Calculated properties

r2SCAN gives Pd8AgBi2 (C2/m) an unscreened Drude plasma frequency ħω_p of 3.51 eV, an unscreened plasma energy (minimum over polarisation directions) of 3.14 eV, a plasmonic figure of merit −ε′/ε″ at 633 nm of 0.35, a solar absorptance α_s (opaque) of 35 %, a visible light transmission (VLT) through a 10 nm film of 23 % and a hyperbolic bandwidth of 0.00 eV. r2SCAN gives BaPdPtGa5 (Imm2) a Drude plasma frequency of 4.81 eV, a Fermi-surface rms average of v_F of 7.71 ×10⁵ m/s, an electrical resistivity times electron MFP of 17.8 ×10⁻¹⁶ Ω m², a lowest plasma frequency ω_p of 3.97 eV, a maximum plasma frequency of 5.64 eV and a ρλ product along the best axis of 13.2 ×10⁻¹⁶ Ω m². r²SCAN+U gives Ba3O9VZr2 (C2/m, #12) a n(O 2p) per atom summed over filled states of 5.1 and an occupied O 2p band centre relative to the VBM of -2.98 eV. r2SCAN predicts that CuIr3La2Si4 (P-4m2, #115) has an imaginary part of the interband dielectric function at 3 eV of 8.3 and an imaginary part of the interband dielectric function at 5 eV of 8.4. PBE0-1/3 predicts that Cd3S2Te (Cm, #8) (under biaxial strain of +3% in the (001) plane) has a calculated lowest direct bandgap of 2.586 eV. r2SCAN gives YIrAs (I41md) an E_f of -1.15 eV atom⁻¹. r2SCAN gives ordered SrPt2Sb0.5As1.5 (P-4m2, #115) a maximum ρλ over the transport axes of 39.3 ×10⁻¹⁶ Ω m². r2SCAN gives Al4CrHf (Pmma, #51) a stiffness coefficient c11 of 148 GPa, a stiffness coefficient c12 of 74.2 GPa, a stiffness coefficient c13 of 70.8 GPa, a stiffness coefficient c22 of 167 GPa, a stiffness coefficient c23 of 61.8 GPa and a stiffness coefficient c33 of 215 GPa. MACE-MPA-0 (machine-learned potential) predicts that BaCdNi2 (R-3m, #166) has a lowest zone-center optical phonon frequency (negative if imaginary) of 51.11 cm-1. r2SCAN gives HfOTiZr2 (P4/mmm, #123) an electric field gradient V_zz at Hf of 4.43 ×10²¹ V/m², an EFG asymmetry (Hf) of 0.00, a magnitude of the Hf quadrupole coupling constant of 361 MHz, a highest zero-field quadrupole resonance frequency of the Hf nuclei of 77.3 MHz, an electric field gradient V_zz at Zr of -1.87 ×10²¹ V/m² and an EFG asymmetry (Zr) of 0.26. r²SCAN+U gives tavorite-type iron fluorosulfate (P-1, #2) a stiffness coefficient c11 of 129 GPa, a stiffness coefficient c12 of 20.9 GPa, a stiffness coefficient c13 of 38.2 GPa, a stiffness coefficient c22 of 103 GPa, a stiffness coefficient c23 of 27.4 GPa and a stiffness coefficient c33 of 132 GPa. r²SCAN+rVV10 with HSE06 band edges gives CaO(100) contacted by LaMg3(100), coincidence cell 2 (remark: this method failed a lab check: a barrier's change between two metals on one substrate) a barrier height Φ_Bn of 1.28 eV and a barrier height Φ_Bp of 4.03 eV. HSE03 gives InMg3Ni2Rh2 (Fmmm, #69) (under biaxial strain of +3% in the (100) plane) an electronic DOS in a window of about ±0.2 eV centered on the Fermi energy of 0.209 states/eV per atom, an energy difference ΔE with respect to the unstrained lattice of 16.10 meV atom⁻¹ and a ⟨σ_∥⟩ (tension positive) of 5.794 GPa. r2SCAN predicts that Ge3Nd4Rh4 (C2/c, #15) has a n(Ge 4p) per atom summed over filled states of 2.9 and an occupied Ge 4p band centre relative to E_F of -3.00 eV. r²SCAN, from the Fermi surface predicts that rock-salt HfN (Fm-3m) has a ⟨ω_p⟩ of 9.35 eV. In the lab, HfN (Fm-3m) shows a plasma energy of 8.09 eV (film, 295 K, Drude-Lorentz fit to published optical spectra). DD-r²SCANH predicts that Tl2PbBr4 (C2/m) has a calculated energy band gap of 3.66 eV. r2SCAN gives Ag5AlMg4 (P4/mmm, #123) an E_f of -0.17 eV atom⁻¹. PET-OMAD-S (machine-learned potential) gives CdIr3V2 (P4/mmm, #123) a single-crystal elastic constant C44 of 84.60 GPa, a Poisson's ratio (Voigt–Reuss–Hill average) of 0.350, a polycrystalline longitudinal sound velocity of 4.602 km s⁻¹, a polycrystalline shear wave velocity of 2.213 km s⁻¹ and a Debye temperature (elastic) of 304.5 K. HSE12s predicts that AlB2-type NbB2 (P6/mmm) has a calculated energy band gap of 0.00 eV. In the lab, it shows a band gap of 0 eV (a metal, no gap). r²SCAN+rVV10 predicts that AlKNa2P2 (Ibam, #72) has an electric field gradient V_zz at K of -4.75 ×10²¹ V/m², an EFG asymmetry (K) of 0.24, a magnitude of the K quadrupole coupling constant of 6.92 MHz, a highest zero-field quadrupole resonance frequency of the K nuclei of 3.49 MHz, an electric field gradient V_zz at Na of -2.00 ×10²¹ V/m² and an EFG asymmetry (Na) of 0.33. r2SCAN gives CaIn2LaPd4 (P-6m2, #187) a stiffness coefficient c11 of 140 GPa, a stiffness coefficient c12 of 75.8 GPa, a stiffness coefficient c13 of 49.4 GPa, a stiffness coefficient c33 of 94.1 GPa and a stiffness coefficient c44 of 26.0 GPa. r²SCAN shifted to the HSE06 gap predicts that CsF4Hg (C2/c, #15) has a static refractive index n(0) of 1.74, an electronic part of the relative permittivity (ε_el) of 3.03, a refractive index at a wavelength of 589 nm of 1.93, a birefringence in the long-wavelength limit of 0.157, a refractive-index anisotropy at 589 nm of 0.373 and a direct-transition absorption onset at α = 1 × 10⁴ cm⁻¹ of 2.17 eV. r2SCAN predicts that In4Pd4Sr3 (I-43m, #217) has a magnitude of the Pd quadrupole coupling constant of 34.2 MHz, a highest zero-field quadrupole resonance frequency of the Pd nuclei of 10.3 MHz, an electric field gradient V_zz at In of -15.0 ×10²¹ V/m², an EFG asymmetry (In) of 0.00, a magnitude of the In quadrupole coupling constant of 280 MHz and a highest zero-field quadrupole resonance frequency of the In nuclei of 46.7 MHz. r²SCAN + spin-orbit coupling predicts that CB electrons in MgSnTm (I4/mmm, #139) (remark: The undoped crystal's own electrons and holes change the coefficient by 10 μV/K or more up to 10²¹ per cm³ at 300 K, up to 10²¹ at 600 K and up to 10²¹ at 900 K, and the second set's often at heavier doping and lower temperature too. Those values, of which some even have their sign reversed, hang on the overlap, and on giving electrons and holes the same relaxation time. r2SCAN can close a real gap. In the DFT code and without spin-orbit coupling, HSE06 gives these bands no gap) has a (PF/τ)_max (300 K) of 0.087 ×10¹⁰ W/(m K² s), a (PF/τ)_max (600 K) of 0.11 ×10¹⁰ W/(m K² s) and a (PF/τ)_max (900 K) of 0.083 ×10¹⁰ W/(m K² s).